First-principles data

When a vacancy on the Ca sublattice (VCa) in AlCa$_{3}$N$_{3}$ [P2$_{1}$/c] (4e position (0.35, 0.72, 0.8), grown under conditions most conducive to this defect) is calculated with r2SCAN with HSE06 band edges, the ΔH$_{f}$ (E$_{F}$ = E$_{VBM}$ + E$_{g}$/2) is 1.25 eV.
We ran r2SCAN with HSE06 band edges on a N dopant on a S site (NS) in arsenopyrite-type FeSbS (at the defect's most favorable μ limit) (remark: further charges may be stable) and found that its ΔH$_{f}$ (E$_{F}$ = E$_{VBM}$ + E$_{g}$/2) is 2.55 eV.
We ran r²SCAN on copper(II) titanate [P$\bar{1}$] and found that its elastic tensor component C$_{11}$ is 310 GPa, its elastic tensor component C$_{12}$ is 138 GPa, its elastic tensor component C$_{13}$ is 113 GPa, its elastic tensor component C$_{22}$ is 246 GPa, its elastic tensor component C$_{23}$ is 87.4 GPa and its elastic tensor component C$_{33}$ is 271 GPa.
We ran HSE on Li2GeWO6 [R3] and found that its calculated energy band gap is 4.3 eV.
We ran r2SCAN+U on a disordered solid solution of Ni$_{x}$Cr$_{1-x}$O (x = 0.875) [Fm$\bar{3}$m] and found that its site-averaged size of the atomic-sphere spin moment on chromium is 3.03 Bohr magnetons and its site-averaged size of the atomic-sphere spin moment on nickel is 1.64 Bohr magnetons.
We ran r2SCAN+rVV10 on an Al dopant on a Cr site (AlCr) in hexagonal chromium heminitride (1 in every 18 substituted) and found that its density of electronic states g(E) within roughly 0.4 eV on either side of the Fermi level is 0.961 states/eV per atom.
We ran PET-MAD-S 1.6 (machine-learned potential) on Al$_{2}$CuLiSe$_{4}$ [I$\bar{4}$] and found that its wavenumber of the lowest-lying optical phonon at the Brillouin zone centre (negative if imaginary) is 68.06 cm⁻¹.
When AlAg$_{3}$Sr [Cmcm] is calculated with r²SCAN (remark: elastically unstable), the calculated density is 6.72 g/cc.
When NpY$_{2}$Na$_{3}$Se$_{6}$ [C2/m] is calculated with r2SCAN+rVV10, the energy above the ground-state hull is 3 meV atom⁻¹, the cohesive energy (E$_{coh}$) is 4.67 eV atom⁻¹, the calculated density is 5.17 g/cc and the formation energy with SOC is -1.887 eV atom⁻¹.
We ran r²SCAN on AgOF [P$\bar{1}$] and found that its modulus of rigidity (G) is 5.3 GPa, its elastic modulus (E) is 14.9 GPa, its Poisson's ratio σ is 0.42, its calculated density is 5.28 g/cc, its hydrostatic bulk modulus is 16.4 GPa and its elastic anisotropy (universal index) is 10.
When Zn$_{2}$Ca$_{2}$As$_{3}$ [C2/m] is calculated with r²SCAN, the average second-order on-site IFC of Ca atoms is 70 N/m, the average second-order on-site IFC of Zn atoms is 79 N/m and the average second-order on-site IFC of As atoms is 115 N/m.
We ran r²SCAN on PtCa$_{2}$Ge$_{2}$ [P4/mbm] and found that its calcium electric field gradient (V$_{zz}$) is 1.44 ×10²¹ V/m², its η of the EFG at Ca is 0.90, its magnitude of C$_{Q}$(Ca) is 1.42 MHz, its highest NQR transition frequency for Ca is 0.278 MHz, its germanium electric field gradient (V$_{zz}$) is -12.4 ×10²¹ V/m² and its η of the EFG at Ge is 0.50.
We ran r2SCAN with spin–orbit coupling on conduction electrons in scandium(III) selenite [P6$_{3}$/m] and found that its maximum PF/τ at 300 K is 5.3 ×10¹⁰ W/(m K² s), its maximum PF/τ at 600 K is 12 ×10¹⁰ W/(m K² s) and its maximum PF/τ at 900 K is 16 ×10¹⁰ W/(m K² s).
We ran r²SCAN on MoW$_{4}$Nb [C2/m] and found that its modulus of rigidity (G) is 135 GPa, its elastic modulus (E) is 350 GPa, its Poisson's ratio σ is 0.30, its calculated density is 15.8 g/cc, its hydrostatic bulk modulus is 287 GPa and its elastic anisotropy (universal index) is 0.12.
We ran r2SCAN+rVV10 on C4H16Fe3N4Se4 [C2/c] and found that its mean atoms-in-molecules (AIM) basin volume for N is 12.4 Å³, its mean atoms-in-molecules (AIM) basin volume for H is 4.9 Å³, its mean atoms-in-molecules (AIM) basin volume for Fe is 12.2 Å³, its mean atoms-in-molecules (AIM) basin volume for C is 7.6 Å³ and its mean atoms-in-molecules (AIM) basin volume for Se is 34.0 Å³.
When Na2TlAsBr6 [R3] is calculated with r2SCAN+rVV10, the energy above the ground-state hull is 57 meV atom⁻¹, the cohesive energy (E$_{coh}$) is 2.71 eV atom⁻¹, the calculated density is 4.32 g/cc and the formation energy with SOC is -1.029 eV atom⁻¹.
When CuGeTeO6 [C2/c] is calculated with r2SCAN and HSE06, the highest polar longitudinal optical phonon frequency is 764 cm⁻¹.
When ordered Ga$_{0.25}$In$_{0.5}$Al$_{0.25}$N [Cmmm] (in the ScIn$_{2}$AlN$_{4}$ lattice) is calculated with HSE, the calculated E$_{g}$^dir is 1.442 eV.
We ran r2SCAN+U on MoAlBa$_{2}$O$_{6}$ [I4/mmm] and found that its barium electric field gradient (V$_{zz}$) is -4.15 ×10²¹ V/m², its η of the EFG at Ba is 0.00, its magnitude of C$_{Q}$(Ba) is 23.7 MHz, its highest NQR transition frequency for Ba is 11.8 MHz, its aluminum electric field gradient (V$_{zz}$) is 1.32 ×10²¹ V/m² and its η of the EFG at Al is 0.00.
When Al$_{5}$Mn$_{2}$Hf [I4/mmm] is calculated with SevenNet-0 (machine-learned potential), the Debye temperature Θ$_{D}$ from the average sound velocity is 345.9 K.
When AgCuPt [I4mm] is calculated with r²SCAN, the d$_{NN}$(Pt–Cu) is 2.59 Å and the d$_{NN}$(Cu–Ag) is 2.70 Å.
When ordered AlP$_{0.25}$As$_{0.75}$ [R3m] (-1% (0001) biaxial strain) is calculated with DD-r2SCANH, the calculated E$_{g}$^dir is 3.140 eV.
We ran r²SCAN on Mo$_{5}$W$_{6}$Sc [Immm] and found that its plasma frequency is 5.62 eV, its rms electron group velocity at E$_{F}$ is 6.12 ×10⁵ m/s, its ρ$_{0λ}$ product is 10.3 ×10⁻¹⁶ Ω m², its lowest Drude plasma frequency is 5.48 eV, its highest plasma frequency ω$_{p}$ in any direction is 5.79 eV and its best-axis ρλ is 9.79 ×10⁻¹⁶ Ω m².
We ran r²SCAN on diindium monoxide [Imma] and found that its density of electronic states g(E) within roughly 0.2 eV on either side of the Fermi level is 0.265 states/eV per atom.
We ran r²SCAN on Sn$_{2}$MgLa$_{2}$ [P4/mbm] and found that its R(450 nm) is 49 %, its R(550 nm) is 48 %, its R(633 nm) is 51 % and its R(650 nm) is 51 %.
In experiments on Sb2S2Se (alloy, Pnma), the band gap is 1.42 eV (film, optical transmission). When a Cl dopant on a S site (ClS) (3-fold site) in Sb$_{2}$S$_{2}$Se [C2/m] (1 in every 12 substituted) is calculated with HSE06+D3(BJ), the calculated maximum bandgap in the neighbourhood of the Fermi energy is 1.347 eV and the calculated E$_{LUMO}$ − E$_{HOMO}$ is 0.000 eV.
We ran r2SCAN with HSE06 band edges on a N dopant on a Si site (NSi) in orthorhombic distrontium silicide [Pnma] and found that its luminescence band width at 300 K for capture of a hole by the defect with charge 0 is 0.28 eV.
We ran r²SCAN on SnV$_{6}$As [Pm$\bar{3}$] and found that its elastic tensor component C$_{11}$ is 357 GPa, its elastic tensor component C$_{12}$ is 104 GPa and its elastic tensor component C$_{44}$ is 71.8 GPa.
When zinc monoarsenide [P$\bar{1}$] (at a temperature of 300 K) is calculated with r²SCAN (remark: metallic, and in good metals electrons carry most of the heat; the lattice part leaves out scattering by electrons, so may be too high), the κ$_{L}$ along a in a single 100 nm grain is 3.7 W/m-K, the κ$_{L}$ along b in a single 100 nm grain is 3.2 W/m-K and the κ$_{L}$ along c in a single 100 nm grain is 1.8 W/m-K.
When TiRhZnIn [F-43m] is calculated with r²SCAN, the atomic volume is 16 Å³ per atom.
We ran r2SCAN with spin–orbit coupling on TmBi2O4Cl [P4/mmm] and found that its conductivity-to-relaxation-time ratio (undoped, a direction, 900 K) is 0.00015 ×10¹⁸ per Ω m s and its intrinsic σ/τ along c at 900 K is 9.3e-05 ×10¹⁸ per Ω m s.
When a Br dopant on a S site (BrS) in Ga$_{2}$BiS$_{4}$ [P4/nnc] is calculated with r2SCAN with HSE06 band edges (remark: further charges may be stable), the (1−/1+) CTL above the VBM is 2.27 eV and the (1−/1+) CTL below the CBM is 1.02 eV.